First-principles data

C15H10BrFO2S (space group P-1, No. 2); r2SCAN+rVV10; C 2p orbital occupancy per atom: 2.8; carbon 2p band centre (filled states only, valence band top at zero): -5.13 eV; H 1s orbital occupancy per atom: 0.7; hydrogen 1s band centre (filled states only, valence band top at zero): -6.01 eV; O 2p orbital occupancy per atom: 4.5; oxygen 2p band centre (filled states only, valence band top at zero): -4.11 eV
KAgBiF5 (space group C2/c, No. 15); r²SCAN; EFG tensor eigenvalue Vzz for Bi: 20.3 ×10²¹ V/m²; asymmetry parameter of the electric field gradient at Bi: 0.54; magnitude of e²qQ/h at the Bi site: 207 MHz; highest pure quadrupole resonance frequency of bismuth: 33.7 MHz
Sc3Co2Al (space group P4/mmm, No. 123); r²SCAN; elastic stiffness constant C11: 165 GPa; elastic stiffness constant C12: 53.9 GPa; elastic stiffness constant C13: 60.7 GPa; elastic stiffness constant C33: 146 GPa; elastic stiffness constant C44: 74.0 GPa; elastic stiffness constant C66: 79.0 GPa
Ba2Ca3Si2N6 (space group C2/c); DD-r2SCANH with spin-orbit coupling; minimum direct energy gap less the fundamental gap with the dielectric-dependent hybrid DD-r²SCANH: 0.27 eV
YSc2Mg6 (space group P6/mmm), (0001) surface, ending in half a plane of YSc2 over 6 Mg; r²SCAN; directionally averaged tensile surface stress: 0.2 N/m
Cs6O2ClBr (space group Cmmm, No. 65); MACE-MPA-0 (machine-learned potential); bulk modulus B: 17 GPa
strontium trisulfide (SrS3) (space group Aea2, No. 41), (100) surface, 6.7 Å thick film; optB88-vdW; specific surface energy: 0.48 J/m2
B1 scandium mononitride; PET-OMAD-S (machine-learned potential) (remark: without LO-TO splitting); maximum zone-center phonon frequency (no LO-TO splitting): 340 cm-1; vs measured: ScN (Fm-3m): highest zone-centre phonon 340.7 cm⁻¹ (film, spectroscopic ellipsometry)
Mg2Co (space group Fddd, No. 70); r²SCAN; μ0M: 0.25 T; electron spin polarisation at εF: 24 %
NaLiPaCl6 (space group P-31c, No. 163); r2SCAN+rVV10; asymmetry parameter of the electric field gradient at Cl: 0.74; magnitude of e²qQ/h at the Cl site: 6.97 MHz; highest pure quadrupole resonance frequency of chlorine: 3.79 MHz
Zr4GeC2Se (space group P-6m2, No. 187); MACE-MPA-0 (machine-learned potential); C44: 95.81 GPa; polycrystalline Poisson's ratio ν (Hill average): 0.263; polycrystalline longitudinal sound velocity: 6.207 km s⁻¹; transverse wave speed cT in a polycrystalline solid: 3.520 km s⁻¹; Debye characteristic temperature from elastic data: 456.9 K
titanium monocarbide (TiC) (space group P6_3/mmc, No. 194); r²SCAN; theoretical electronic band gap: 0.00 eV
bixbyite yttrium(III) oxide; vdW-DF-cx; isotropic modulus of rigidity: 66.9 GPa; E_iso: 174 GPa; isotropic Poisson ratio ν: 0.304; C11: 218 GPa; C12: 113 GPa; C13: 113 GPa; vs measured: shear modulus 66.3 GPa (cubic), Young's modulus 169 GPa, Poisson's ratio 0.3 (cubic, 293 to 1273 K), C11 233 GPa (cubic, single crystal, 298 K), C12 112 GPa (cubic)
LaY4Cu5 (space group P4/mmm, No. 123); r²SCAN; bulk modulus B: 71 GPa
ScBiSe3 (space group P-1); r²SCAN; density ρ: 5.778 g/cm^3; mean NN distance: 2.713 Å; unit-cell parameter a: 8.022 Å; b lattice parameter: 8.140 Å; lattice parameter c: 10.79 Å; average distance from the Se site to its first coordination shell: 2.856 Å
Sc3CSb (space group Pm-3m, No. 221); r²SCAN; orbital-resolved DOS at EF for Sc 3d (eV⁻¹ per Sc atom): 0.85; orbital-resolved DOS at EF for C 2p (eV⁻¹ per C atom): 0.083; orbital-resolved DOS at EF for Sb 5s (eV⁻¹ per Sb atom): 0.014; orbital-resolved DOS at EF for Sb 5p (eV⁻¹ per Sb atom): 0.085